First-principles data

Formula; Symmetry; Case; experimental value; Functional; Result
intermetallic CaMg2Cu4; I4/mmm, tetragonal; -; -; r²SCAN; "electric field gradient V_zz at Ca -0.43 ×10²¹ V/m²; η_Q(Ca) 0.00; abs(C_Q) for Ca 0.428 MHz; position of the highest-frequency peak in the calcium NQR spectrum 0.092 MHz; electric field gradient V_zz at Mg -0.07 ×10²¹ V/m²; η_Q(Mg) 0.00"
beryllium cadmium zinc selenide BeCdZnSe3; Imm2, orthorhombic; -; -; mBEEF; calculated energy band gap 2.10 eV
magnesium niobium oxide Mg3Nb2O8; I41/a, tetragonal; -; -; HSE06; calculated minimum vertical gap between the valence and conduction bands 5.35 eV
scandium thallium nitride Sc3TlN; Pm-3m, cubic; -; -; r²SCAN; ΔH_f -1.21 eV/atom
tantalum germanide TaGe2; P4/nmm, tetragonal; -; -; WC; density of electronic states g(E) within roughly 0.2 eV on either side of the Fermi level 0.377 states/eV per atom
magnesium cadmium selenide Mg3CdSe4; P-43m, cubic; -; -; r²SCAN+rVV10; η_Q(Se) 0.00
Al6Si5; R-3c; +2% uniaxial strain along [0001]; -; HSE06; m_e* 0.23 m₀
intermetallic V6MnCo; P4/mmm, tetragonal; -; -; r²SCAN; "saturation magnetization 0.16 T; spin polarization ratio at the Fermi level -56 %"
intermetallic Sm3Os; Pnma, orthorhombic; -; -; r²SCAN; "plasma energy 1.98 eV; root mean square (RMS) electron velocity on the Fermi surface 2.49 ×10⁵ m/s; resistivity–mean free path product (ρλ) 33.9 ×10⁻¹⁶ Ω m²; smallest intraband plasma frequency 1.85 eV; largest principal value of ω_p 2.13 eV; resistivity–mean free path product along the best axis 31.6 ×10⁻¹⁶ Ω m²"
intermetallic Mn3Sn; P63/mmc, hexagonal; -; volume 15.77 Å³/atom (diffraction); optB86b-vdW; atomic volume 13.9 Å³ per atom
lanthanum yttrium rhodium antimonide La2YRh4Sb3; P-4m2, tetragonal; -; -; r²SCAN; "⟨q_Bader⟩(La) 1.55 e; ⟨q_Bader⟩(Y) 1.53 e; ⟨q_Bader⟩(Rh) -0.98 e; ⟨q_Bader⟩(Sb) -0.24 e"
AuAgBi4; P4/mmm; -; -; vdW-DF-cx; frequency of the lowest Γ-point optical mode (negative values denote imaginary frequencies) 45.56 cm⁻¹
barium manganese protactinium sulfide Ba3MnPaS6; R-3c, rhombohedral; -; -; r²SCAN+rVV10; "shortest Mn–S bond length 2.59 angstrom; shortest Pa–S bond length 2.74 angstrom; shortest Ba–S bond length 3.15 angstrom"
Mn2FeF6; P42/mnm; -; -; r²SCAN+U shifted to the HSE06 gap; "direct absorption edge (α = 1 μm⁻¹) 5.09 eV; calculated energy difference ΔE (absorption onset minus band gap) 1.59 eV; direct absorption edge (α = 10 μm⁻¹) 6.64 eV; direct absorption coefficient at 589 nm 0.00 per μm; ideal PCE at 0.5 μm absorber thickness (direct transitions only) 0.0 %"
thallium manganese gallium selenide Tl2MnGaSe4; I-4, tetragonal; -; -; r²SCAN+rVV10 shifted to the HSE06 gap; "real part of the refractive index at 589 nm with the electric field perpendicular to c 3.08; n_c(589 nm) 2.84"
cubic K3AlF6; -; (001) plane strained biaxially by +2%, remaining dimensions unchanged; -; GW (G0W0 from r²SCAN); calculated minimum direct energy gap 10.35 eV